Ca3Al2O6 [I4/mmm, tetragonal], site: Ca1 by PBEsol ΔSCF, scaled to measurement → estimated energy of Ce³⁺'s lowest 4f-5d absorption 1.73 eV
Gd3O(CO3)3(OH) [R3, rhombohedral] by PBEsol ΔSCF, scaled to measurement → estimated energy of Ce³⁺'s lowest 4f-5d absorption 3.93 eV
Ba2Cd(BO3)2 [C2/m] by r2SCAN+U ΔSCF, scaled to measurement → estimated energy of Ce³⁺'s lowest 4f-5d absorption 3.47 eV
SrBON [P2_1/c, monoclinic] by r2SCAN+U ΔSCF, scaled to measurement → estimated energy of Ce³⁺'s lowest 4f-5d absorption 3.23 eV